Computed values

Task: estimate the r2SCAN+U result for Ca<sub>2</sub>Ni<sub>3</sub>O<sub>8</sub>(310) surface (C2/m, #12) (O-terminated, with O and Ni beneath, from the bulk band edges).
Answer: surface EA 4.45 eV

Q: What does r2SCAN+rVV10 give for C6H9NO4 (P212121)?
A: The heat of formation is -0.46 eV/atom.

Q: What does DFT (r2SCAN) give for Y2Pd2Cu (C2/m)?
A: The Y 4d partial density of states at the Fermi level per eV per Y atom is 0.75, the Pd 4d partial density of states at the Fermi level per eV per Pd atom is 0.11 and the Cu 3d partial density of states at the Fermi level per eV per Cu atom is 0.074.

Q: What does DFT (r2SCAN) give for TmYBi<sub>2</sub> (P-3m1, #164)?
A: The ρ<sub>calc</sub> is 8.85 g cm⁻³, the ΔE vs. competing phases is 47 meV atom⁻¹ and the density of states at the Fermi level is 0.12 per eV per atom.

Task: estimate the DFT (r2SCAN) result for Mg<sub>3</sub>ScS<sub>4</sub> (I4/mmm, #139).
Answer: first-neighbor distance r(Mg–S) 2.58 Å and first-neighbor distance r(Sc–S) 2.60 Å

Task: estimate the r2SCAN+rVV10 result for LiBaBiCl<sub>6</sub> (P312, #149).
Answer: energy above hull (E<sub>hull</sub>) 52 meV atom⁻¹, E<sub>coh</sub> 3.57 eV/atom, ρ<sub>calc</sub> 3.55 g cm⁻³ and heat of formation with spin-orbit effects included -1.938 eV/atom

Task: estimate the r2SCAN+rVV10 result for a chalcopyrite MgGeAs<sub>2</sub> (101)/chalcopyrite MgGeP<sub>2</sub> (101) stack, fit 2 (remark: this method missed its lab check).
Answer: valence band lineup (MgGeAs<sub>2</sub> measured from MgGeP<sub>2</sub>) 0.48 eV and conduction band lineup (MgGeAs<sub>2</sub> measured from MgGeP<sub>2</sub>) 0.02 eV

Task: estimate the DD-PBE0 result for NiAs-type BaO (P63/mmc) (-1% biaxial strain in the (10-10) plane).
Answer: calculated E<sub>g</sub> 4.26 eV
In experiments on unstrained BaO (rocksalt, Fm-3m), the band gap is 4.0 eV.

Task: estimate the DFT (r2SCAN) result for Ca<sub>3</sub>Ru (R-3m, #166).
Answer: ρ<sub>calc</sub> 2.40 g cm⁻³, ΔE vs. competing phases 135 meV atom⁻¹, E<sub>coh</sub> 3.00 eV/atom and density of states at the Fermi level 0.75 per eV per atom

Q: What does DFT (LDA) give for rock-salt calcium sulfide?
A: The NAC-corrected ω<sub>max</sub> at Γ is 353 cm⁻¹ and the ω<sub>LO</sub>(Γ) is 353 cm⁻¹.
When CaS (Fm-3m) is measured, the zone-centre LO phonon is 342 cm⁻¹.

Task: estimate the DFT (r2SCAN) result for Ni substituting for Au (site 5 of 6) in LaAu10Ag2 (P-1) (1 in 20) (remark: doubtful: the cells may differ in a second way, such as a distortion that only some of them made, so their differences needn't come from the stated change).
Answer: average distance from the dopant site to its 14 nearest neighbors 3.117 Å

Q: What does r2SCAN+rVV10 give for RbKTe<sub>2</sub> (P-62m, #189)?
A: The calculated E<sub>g</sub> is 0.67 eV.

Task: estimate the r2SCAN+U result for BaCuHgF<sub>6</sub> (C2, #5).
Answer: heat of formation -2.53 eV/atom

Task: estimate the r2SCAN+rVV10 result for Ba<sub>2</sub>SmInTe<sub>5</sub> (Cmc2<sub>1</sub>, #36).
Answer: electric field gradient (EFG) V<sub>zz</sub> at indium nuclei 7.87 ×10²¹ V/m², EFG asymmetry (In) 0.93, abs(C<sub>Q</sub>) for In 147 MHz and highest pure quadrupole resonance frequency of indium 22.7 MHz

Q: What does DFT (r2SCAN) give for Ru<sub>4</sub>CuGa<sub>5</sub> (P4/mmm, #123)?
A: The Ru 4d electron count per atom (filled states) is 7.5, the DOS-weighted average of E − E<sub>F</sub> over occupied Ru 4d states is -2.12 eV, the Cu 3d electron count per atom (filled states) is 9.7, the DOS-weighted average of E − E<sub>F</sub> over occupied Cu 3d states is -3.77 eV, the Ga 4s electron count per atom (filled states) is 1.0 and the DOS-weighted average of E − E<sub>F</sub> over occupied Ga 4s states is -7.54 eV.

Task: estimate the hybrid DFT (HSE06) result for hexagonal perovskite barium nickelate ((0001) biaxial strain, ε = +3%).
Answer: calculated E<sub>g</sub> 3.20 eV

Task: estimate the r2SCAN+rVV10 result for Cd<sub>4</sub>ZnBe<sub>3</sub>S<sub>8</sub>(001) surface (C2, #5).
Answer: surface energy σ 0.66 J/m^2

Q: What does DFT (LDA) give for HfSn<sub>2</sub>SSe<sub>5</sub> (P3m1, #156)?
A: The orientationally averaged effective hole mass (harmonic average) is 0.640 mₑ.

Q: What does DFT (LDA) give for Cs<sub>2</sub>GeF<sub>2</sub>Cl<sub>4</sub> (I4/mmm, #139)?
A: The average volume per atom is 25.1 A^3/atom.

Task: estimate the r2SCAN+rVV10 with HSE06 band edges result for a tetragonal Ba<sub>4</sub>Sb<sub>2</sub>O (001)/monoclinic AlNbO<sub>4</sub> (20-1) stack.
Answer: valence band lineup (Ba<sub>4</sub>Sb<sub>2</sub>O measured from AlNbO<sub>4</sub>) 4.57 eV and conduction band lineup (Ba<sub>4</sub>Sb<sub>2</sub>O measured from AlNbO<sub>4</sub>) 0.41 eV

Q: What does r2SCAN+rVV10 give for HgCd<sub>2</sub>Se<sub>2</sub>S (Cmc2<sub>1</sub>, #36)?
A: The bulk elastic modulus is 56 GPa.

Task: estimate the r2SCAN+U result for ZnNi<sub>3</sub>O<sub>7</sub> (R-3, #148).
Answer: average electron effective mass 1.90 mₑ

Q: What does r2SCAN+U give for double perovskite Ba2MnMoO6 (Fm-3m)?
A: The largest atomic magnetic moment is 4.22 μ_B, the J<sub>s</sub> is 0.00 T and the energetic preference for ferromagnetism over the lowest-lying alternative ordering is -12 meV per magnetic atom.
Measurements on it find an ordered moment of 3.87 μB (for Mn, in a non-collinear model, at 1.5 K, by neutron diffraction, on a powder).

Q: What does r2SCAN+rVV10 give for BaZr2Se4 (Cmcm)?
A: The perceptual lightness L* is 60, the a* is -1, the CIELAB b* is -1 and the CIELAB chroma is 1.